YZn<sub>3</sub> (Pm-3m) by hybrid DFT (HSE06) -> atomic volume 19.7 Å3/atom [experiment: YZn3 (Pnma): volume = 18.62 Å³/atom (diffraction)]
LaGaSi (I41md) by r2SCAN+rVV10 -> atomic volume 22.2 Å3/atom